Calculated properties

Within r2SCAN+SOC, electrons in V2HfSrO8 [C2/m] is found to have a Seebeck coefficient at 300 K (doping 1e+18 per cm³) of -548 μV/K, a Seebeck coefficient at 300 K (doping 1e+19 per cm³) of -351 μV/K, a Seebeck coefficient at 300 K (doping 1e+20 per cm³) of -169 μV/K and a Seebeck coefficient at 300 K (doping 1e+21 per cm³) of -39 μV/K.

In4Ni8Ca3 [P63mc] was studied in DFT-r2SCAN, where its volume equals 17.1 Å³ per atom. Experimentally, it has a volume of 17.55 Å³/atom (diffraction).

Within r2SCAN+rVV10 with HSE06 band edges, Fm-3m LaP(100) on P4mm PbTiO3(210) is found to have a valence offset (film less substrate) of 2.20 eV and a conduction offset (film less substrate) of -0.59 eV.

Within r2SCAN+rVV10 shifted to the HSE06 gap, NpMg2Rb3Se6 [C2/m] is found to have a refractive index at long wavelengths of 2.46, an electronic permittivity of 6.03, a refractive index at 589 nm of 2.84, a birefringence at long wavelengths of 0.225, a birefringence at 589 nm of 0.663 and an onset of direct absorption at 1 per μm of 1.60 eV.

C_i^{0} in NiCo2TiSi2 [P21/m] (24-atom host supercell, chemical potentials taken from the elemental phases) was studied in DFT-r2SCAN, where its formation energy equals 0.86 eV.

DyPm2Li3Te6 [C2/m] was studied in r2SCAN+rVV10, where its formation energy equals -1.53 eV per atom.

CuCoSc [Imma] was studied in DFT-r2SCAN, where its reflectance (450 nm) equals 55 %, its reflectance (550 nm) equals 60 %, its reflectance (633 nm) equals 58 % and its reflectance (650 nm) equals 59 %.

Within DD-r2SCANH with spin-orbit coupling, corundum-type Ta2Mg4O9 [P-3c1] is found to have an excess of the least direct gap over the band gap by DD-r2SCANH of 0.00 eV.

The (001) surface of FeNbO4 [C2/m] (ending in O over O and FeO) was studied in r2SCAN+U, where its surface energy equals 0.69 J/m².

Within DFT-r2SCAN, Y5Pt2Bi [I4/mcm] is found to have an electrons per atom (filled shells, Bi 6p) of 3.9 and a band centre from the Fermi level (filled shells, Bi 6p) of -3.00 eV.

OsMgSrO6 [P312] was studied in DFT-r2SCAN, where its electron density of states mass equals 1.1 m_e, its effective density of conduction states at 300 K equals 3e+19 per cm³, its distance to the next conduction band equals 0.50 eV, its hole mass equals 7.3 m_e, its hole density of states mass equals 16 m_e and its effective density of valence states at 300 K equals 1.6e+21 per cm³.

Within r2SCAN+U, Mg3Ti4O8 [Immm] is found to have a density of 4.24 g/cm³, an energy above competing phases of 95 meV/atom and a states at Fermi level of 0.08 per eV per atom.